DFT results

Compound & Space group & System & experimental value & Method & Remark & Result \\
\hline
tetragonal Sc$_5$Mg$_2$ & I4/mmm, #139 & - & - & r2SCAN & - & plasma energy 2.22 eV; rms Fermi velocity ⟨v_F²⟩^(1/2) 3.35 ×10⁵ m/s; interconnect figure of merit ρλ 38.6 ×10⁻¹⁶ Ω m²; smallest principal plasma frequency 0.73 eV; max. plasma freq. 2.67 eV; ρ$_{0λ}$ along the best axis 27.4 ×10⁻¹⁶ Ω m² \\
triclinic C$_{10}$H$_{20}$MgO$_{12}$ & P$\bar{1}$, #2 & pressurized to 1.5 GPa & - & HSE06+D3(BJ) & - & calculated E$_g$ (direct) 4.197 eV; directionally averaged hole effective mass (harmonic mean) 3.554 mₑ \\
CoTaO4 & P2/c & - & - & r2SCAN+U & - & G-modulus 105 GPa; Young's modulus of elasticity 275 GPa; Poisson's coefficient ν 0.31; calculated density 8.37 g/cm3; inverse volume compressibility 230 GPa; universal anisotropic index 0.51 \\
tetragonal AgCuGa$_2$Se$_4$ & I$\bar{4}$, #82 & Va$_\text{Ag}$ & - & HSE06 & - & (−1/0) CTL above the VBM 0.05 eV; (−1/0) CTL below the CBM 1.26 eV \\
rhombohedral RbIF$_2$ & R$\bar{3}$m, #166 & - & - & r2SCAN & - & splitting of the top two valence bands 0.00 eV \\
GdCd4O(BO3)3 & Cm & - & - & r2SCAN & - & minimum B–O interatomic distance 1.37 Å; minimum Cd–O interatomic distance 2.25 Å; minimum Gd–O interatomic distance 2.25 Å \\
YMoC2 & Pnma & - & - & r2SCAN & - & volume 13 Å3/atom \\
tetragonal SrAlPdGe$_2$ & I$\bar{4}$m2, #119 & - & - & r2SCAN & - & volume 20 Å3/atom \\
HfZrBi & P4/nmm & - & - & r2SCAN & - & Bi 6p electron count per atom (filled states) 3.6; normalized first moment of the occupied Bi 6p projected density of states about E$_F$ -3.88 eV \\
xenotime YPO$_4$ & I4$_1$/amd, #141 & Ho$_\text{Y}$, Δμ at the growth limit of lowest defect ΔH$_f$ & - & r2SCAN with HSE06 band edges & - & E$_{form}$ at the VBM (q = 0) 0.13 eV \\
scheelite-type SrMoO$_4$ & I4$_1$/a, #88 & p-type carriers & - & HSE06+SOC & - & (S²σ/τ)_max at T = 300 K 18 ×10¹⁰ W/(m K² s); (S²σ/τ)_max at T = 600 K 27 ×10¹⁰ W/(m K² s); (S²σ/τ)_max at T = 900 K 28 ×10¹⁰ W/(m K² s) \\
olivine-type LiMgPO$_4$ & - & - & - & r2SCAN+U, scaled to measurement & - & Mn²⁺ luminescence energy from r2SCAN+U 1.89 eV \\
trigonal AgUNbO$_6$ & P$\bar{3}$1c, #163 & - & - & r2SCAN & - & splitting of the top two valence bands 0.02 eV \\
C15 TaV2 & Fd-3m & - & - & HSE06 & - & lowest zone-center optical phonon frequency (negative if imaginary) 18.77 cm⁻¹ \\
YBrF2 & R-3m & - & - & r2SCAN & - & net magnetic moment μ 0.0 μB/atom \\
trigonal TiMo$_2$Se$_2$S$_4$ & P3m1, #156 & - & - & HSE06 & - & calculated direct band gap 0.93 eV; calculated band gap with SOC 0.38 eV; calculated SOC-corrected minimum direct gap 0.92 eV \\
monoclinic KBaInAs$_2$ & C2/m, #12 & - & - & r2SCAN+rVV10 & - & magnitude of C$_Q$(Ba) 67.6 MHz; highest nuclear quadrupole resonance frequency of barium 34.2 MHz; zz component of the In electric-field-gradient tensor in its principal axis system -5.02 ×10²¹ V/m²; In-site field-gradient asymmetry parameter 0.25; magnitude of C$_Q$(In) 93.7 MHz; highest nuclear quadrupole resonance frequency of indium 15.5 MHz \\
cubic Mg$_3$Lu & Fm$\bar{3}$m, #225 & - & - & PBEsol & - & lowest zone-center optical phonon frequency (negative if imaginary) 155.8 cm⁻¹ \\
AuSe2 & P21/m & - & - & r2SCAN & - & elastic modulus c$_{46}$ 4.7 GPa \\
rhombohedral ZnAl$_{10}$O$_{16}$ & R3m, #160 & - & - & HSE06 & - & calculated electronic band gap 6.4 eV \\
Li2CdI4 & Pnma & (121) surface & - & r2SCAN+rVV10 & - & surface energy γ 0.2 J m-2 \\
tetragonal TaNb$_8$ & I4/mmm, #139 & - & - & r2SCAN & - & ε$_2$^inter(3 eV) 19; ε$_2$^inter(5 eV) 23 \\
Nb7Co6 & R-3m & at 8 GPa & - & BEEF-vdW & - & calculated electronic band gap 0.0 eV \\
La2CuSbS5 & Ima2 & holes & - & r2SCAN+SOC & - & thermoelectric power (TEP) at 600 K with doping of 1e+18 per cubic centimetre 768 μV K⁻¹; thermoelectric power (TEP) at 600 K with doping of 1e+19 per cubic centimetre 569 μV K⁻¹; thermoelectric power (TEP) at 600 K with doping of 1e+20 per cubic centimetre 371 μV K⁻¹; thermoelectric power (TEP) at 600 K with doping of 1e+21 per cubic centimetre 176 μV K⁻¹ \\
Mg5MnS6 & C2/m & - & - & r2SCAN & - & elastic modulus c$_{44}$ 54.2 GPa; elastic modulus c$_{55}$ 54.2 GPa; elastic modulus c$_{66}$ 55.9 GPa; elastic modulus c$_{15}$ 2.4 GPa; elastic modulus c$_{25}$ -2.5 GPa; elastic modulus c$_{35}$ 0.0 GPa \\
monoclinic K$_2$Li$_2$PbO$_4$ & C2/m, #12 & neutral F$_\text{i}$, periodic cell with 27 atoms & - & HSE06 & doubtful & calculated largest gap near E$_F$ 2.659 eV \\
Sc6Ge2BiSe3 & C2/m & - & - & r2SCAN & - & calculated band gap with SOC 0.00 eV \\
orthorhombic Hf$_3$N$_4$ & Pnma, #62 & - & Hf3N4 (I-43d): bulk modulus = 227 GPa (powder, compression measurements) & PBEsol & - & compression modulus 243 GPa \\
beta-Ga$_2$O$_3$ & - & Va$_\text{Ga}$-S$_\text{O}$ associate & - & HSE06 & S_O–v_Ga(+5) may not be converged; S_O–v_Ga(+3) can rearrange into a lower defect; S_O–v_Ga can rearrange into a lower defect & (+3/+5) CTL above the VBM 1.42 eV; (+3/+5) CTL below the CBM 2.77 eV \\
rhombohedral La$_6$AtO$_{12}$ & R$\bar{3}$, #148 & - & - & r2SCAN & - & calculated band gap with SOC 0.00 eV \\
ScPuO4 & R-3m & - & - & r2SCAN+U & - & zz component of the Sc electric-field-gradient tensor in its principal axis system -4.09 ×10²¹ V/m²; Sc-site field-gradient asymmetry parameter 0.00; magnitude of C$_Q$(Sc) 21.8 MHz; highest nuclear quadrupole resonance frequency of scandium 4.66 MHz \\
tetragonal Ni$_5$CuAl$_2$ & I4/mmm, #139 & - & - & r2SCAN & - & zz component of the Cu electric-field-gradient tensor in its principal axis system -3.82 ×10²¹ V/m²; Cu-site field-gradient asymmetry parameter 0.00; magnitude of C$_Q$(Cu) 20.3 MHz; highest nuclear quadrupole resonance frequency of copper 10.2 MHz; zz component of the Al electric-field-gradient tensor in its principal axis system 0.48 ×10²¹ V/m²; Al-site field-gradient asymmetry parameter 0.31 \\